| compound | method | volume [Å³ per atom] | experiment |
|---|---|---|---|
| narsarsukite (Na2TiSi4O11) | r²SCAN | 13 | volume = 12.70 Å³/atom (diffraction) |